formula, source, conventional cell volume [Å³]
"SrB6 (Pm-3m, Z = 1)", lab-measured, 73.98
"BaAl2O4 (hexagonal P6_322, P6322, Z = 2)", lab-measured, 207.5
"EuFe2P2 (I4/mmm, Z = 2, 300 K, powder X-ray diffraction)", lab-measured, 163.8
"Lu4CdNi (F-43m, 96 atoms per cell, Guinier powder X-ray diffraction)", lab-measured, 2310
"Nb2O5 (C2/m, Z = 2, diffraction)", lab-measured, 204.9
"Au (Fm-3m, 4 atoms per cell, photographic X-ray diffraction)", lab-measured, 67.67
"Tl2Ba2CuO6 (tetragonal Tl-2201, I4/mmm, 22 atoms per cell, single crystal, 298 K, single-crystal x-ray diffraction)", lab-measured, 347.3
"TiO2 (I41/amd, Z = 4, diffraction)", lab-measured, 130.4
"Co2VO4 (cubic spinel, Fd-3m, 56 atoms per cell, 298 K)", lab-measured, 588.3
"Nb3As (P42/n, Z = 8, diffraction)", lab-measured, 550.9
"PtB (hexagonal, P63/mmc, Z = 2)", lab-measured, 39.63
"W3Si (A15, Pm-3n, 8 atoms per cell)", lab-measured, 118.4
"Ce2Ni5C3 (P4/mbm, Z = 2, tetragonal)", lab-measured, 274.6
"C9H10N2 (P-1, 42 atoms per cell, 223 K, diffraction)", lab-measured, 395.5
"Mo3Os (Pm-3n, 8 atoms per cell)", lab-measured, 122.6
"ZrAl2 (Zn2Mg type, P63/mmc, Z = 4)", lab-measured, 211.4
"Sb2S3 (Pnma, Z = 4, diffraction)", lab-measured, 486.5
"BeCu (γ, B2, Pm-3m, Z = 1)", lab-measured, 19.73
"LiLaP4O12 (C2/c, 72 atoms per cell, 298 K, diffraction)", lab-measured, 899.9
"C10H6N2O4S (P-1, 46 atoms per cell, 293 K, diffraction)", lab-measured, 507.6
"Nb3Al (cubic, Pm-3n, Z = 2)", lab-measured, 139.5
"LaRu2As2 (I4/mmm, Z = 2, 295 K, powder X-ray diffraction)", lab-measured, 185.2
"Ca(OH)2 (hexagonal, P-3m1, 5 atoms per cell, powder, phase in biochar gasified at 600 C, XRD Rietveld refinement)", lab-measured, 54.98
"ZnS (F-43m, Z = 4, diffraction)", lab-measured, 158.3
"Cs2Pt3S4 (Fmmm, Z = 4, diffraction)", lab-measured, 943.8
"YbBiAu (F-43m, Z = 4, diffraction)", lab-measured, 320.9
"Ho4NiB14 (P4/mnc, Z = 2, 300 K, diffraction)", lab-measured, 387.7
"Zr5Ga3 (D8_8, P63/mcm, Z = 2)", lab-measured, 324
"ZrTe (NiAs type, P63/mmc, Z = 2)", lab-measured, 90.99
"NdTiO3 (Pnma, Z = 4, 290 K, X-ray diffraction)", lab-measured, 243.6
"TiCo2Sn (Fm-3m, Z = 4, diffraction)", lab-measured, 223.3
"Nd3GaFeSe7 (P63, Z = 2, 293 K, diffraction)", lab-measured, 582.5